First-principles data

compound, space group, system, functional, remark, result, measured
nickel germanide (Ni5Ge3), C2/c, -, DFT-r2SCAN, -, ΔH_f -0.27 eV atom⁻¹, -
MgZn2S3, Cmc21, electrons, HSE06+SOC, -, "S (600 K, doping 1e+18 cm⁻³) -394 μV K⁻¹; S (600 K, doping 1e+19 cm⁻³) -205 μV K⁻¹; S (600 K, doping 1e+20 cm⁻³) -66 μV K⁻¹", -
bismuth manganese telluride (Bi2MnTe4), R-3m, -, DFT-HSE06, -, theoretical direct gap E_g^dir 1.19 eV, "band gap 0.17 eV (single crystal, 30 K, infrared interband onset)"
AgCoS2, R3m, -, DFT-r2SCAN, has imaginary modes, largest imaginary phonon frequency -20 cm⁻¹; high-frequency edge of the phonon DOS 399 cm⁻¹; highest Γ-point LO phonon wavenumber 399 cm⁻¹, -